compound & symmetry & theory & volume [Å³ per atom] & lab value \\
\hline
C$_{22}$H$_{24}$O$_{16}$Pr$_2$ & #2 & r²SCAN+rVV10 & 10.1 & - \\
ZrPbO$_3$ & #8 & DFT-r2SCAN & 14.6 & ZrPbO3 (Pbam): volume 14.25 Å³/atom (300 K, diffraction) \\
Rh$_2$Al$_4$O$_9$ & #165 & DFT-HSE06 & 9.1 & - \\
GaZnNO & #26 & DFT-r2SCAN & 11.7 & - \\